Simulation summary

ScCa3Se4 (P4/mmm, No. 123) / DFT (r2SCAN) / Re εr at 633 nm wavelength: 3.1 / imaginary part of the dielectric function at 633 nm: 0.56
vertical ZrS3/WSe2 heterostructure of monolayers / r2SCAN+rVV10 / E_bind: 17.28 meV/Å² / interlayer distance: 3.479 Å / interface dipole potential step: 0.01 eV
MgBa2P2 (Cmc21, No. 36), positive charge carriers (holes) / r2SCAN + SOC / thermoelectric power (TEP) at 900 K with doping of 1e+18 per cubic centimetre: 671 μV/K / thermoelectric power (TEP) at 900 K with doping of 1e+19 per cubic centimetre: 482 μV/K / thermoelectric power (TEP) at 900 K with doping of 1e+20 per cubic centimetre: 292 μV/K / thermoelectric power (TEP) at 900 K with doping of 1e+21 per cubic centimetre: 134 μV/K
Cd2Zn2HgSTe4 (C2, No. 5) / DFT-PBEsol / mixing enthalpy with respect to I-4 HgZn4STe4 and I-4 HgCd4STe4: 1.989 meV per atom
C10H10BaO8S2 (C2/c, No. 15) / hybrid DFT (HSE06) / calculated minimum direct band gap: 3.79 eV / calculated E_gap with SO coupling: 3.79 eV
hexagonal InN(10-10)/orthorhombic Si2N2O(100) interface / r2SCAN+rVV10 with HSE06 band edges / VBO (InN relative to Si2N2O): 1.48 eV / CBO (InN relative to Si2N2O): -4.49 eV
ScBiCa2O6 (P21/c, No. 14), positive charge carriers (holes) / r2SCAN + SOC / thermoelectric power (TEP) at 300 K with doping of 1e+18 per cubic centimetre: 742 μV/K / thermoelectric power (TEP) at 300 K with doping of 1e+19 per cubic centimetre: 544 μV/K / thermoelectric power (TEP) at 300 K with doping of 1e+20 per cubic centimetre: 349 μV/K / thermoelectric power (TEP) at 300 K with doping of 1e+21 per cubic centimetre: 170 μV/K
zircon-type scandium vanadate (I41/amd, No. 141) / hybrid DFT (HSE06) / calculated minimum direct band gap: 4.16 eV / calculated E_gap with SO coupling: 4.16 eV; vs lab value: optical gap 3.49 eV (77 K, lowest band of the luminescence excitation spectrum)